DFT results

* NbHf (space group #74): r²SCAN formation enthalpy 0.05 eV atom⁻¹
* Sn3ZnPd4La2 (space group #115): r²SCAN formation enthalpy -0.82 eV atom⁻¹
* SnRh2Cr (space group #225): GGA-PBEsol formation enthalpy -0.23 eV atom⁻¹
* AlGa5Sb6 (space group #21): GGA-PBEsol formation enthalpy -0.12 eV atom⁻¹
* Ir2SbAsSe2 (space group #4): LDA (remark: doubtful: it includes the strain energy of another functional's geometry) formation enthalpy -0.50 eV atom⁻¹
* NiV3Ta2 (space group #166): RPA@r2SCAN formation enthalpy -0.13 eV atom⁻¹
* TlSc3O (space group #221): r²SCAN formation enthalpy -1.56 eV atom⁻¹
* AuPd3Hf2 (space group #99): r²SCAN formation enthalpy -0.82 eV atom⁻¹
* NiFe2H (space group #107): r²SCAN formation enthalpy -0.01 eV atom⁻¹
* stannite-type SnCdCu2Te4: r2SCAN+rVV10 formation enthalpy -0.24 eV atom⁻¹
* Al2Ga2BAs5 (space group #160): GGA-PBEsol formation enthalpy -0.17 eV atom⁻¹
* Al2ZnO4 (space group #74): r2SCAN+D4 formation enthalpy -2.82 eV atom⁻¹ [observed: Al2ZnO4 (cubic, Fd-3m): formation enthalpy = -2067 kJ/mol]
* Cu4AuLi5 (space group #65): revTPSS (remark: doubtful: it includes the strain energy of another functional's geometry) formation enthalpy -0.08 eV atom⁻¹
* L21 TiFe2Ge: r²SCAN formation enthalpy -0.29 eV atom⁻¹
* Rh3Ru (space group #187): AM05 formation enthalpy 0.02 eV atom⁻¹
* Al5CoMn (space group #63): r²SCAN formation enthalpy -0.31 eV atom⁻¹
* Rh2GaBiS6 (space group #11): r²SCAN formation enthalpy -0.62 eV atom⁻¹
* Ti3Ru (space group Fm-3m): PET-OMat-S (machine-learned potential) formation enthalpy -0.28 eV atom⁻¹
* NiLu (space group #62): r2SCAN+D3 formation enthalpy -0.45 eV atom⁻¹ [observed: formation enthalpy = -95 kJ/mol, or -0.49 eV per atom (by high-temperature direct synthesis calorimetry)]
* CoIrNb (space group #194): GGA-PBEsol formation enthalpy -0.42 eV atom⁻¹
* MoBaS4 (space group #88): LAK (remark: doubtful: it includes the strain energy of another functional's geometry) formation enthalpy -1.28 eV atom⁻¹
* HfZrBa2O6 (space group #123): HSE formation enthalpy -3.52 eV atom⁻¹
* Zn4CuPd3 (space group #123): r²SCAN formation enthalpy -0.46 eV atom⁻¹
* Mg5SSe3Te (space group #160): r²SCAN formation enthalpy -1.40 eV atom⁻¹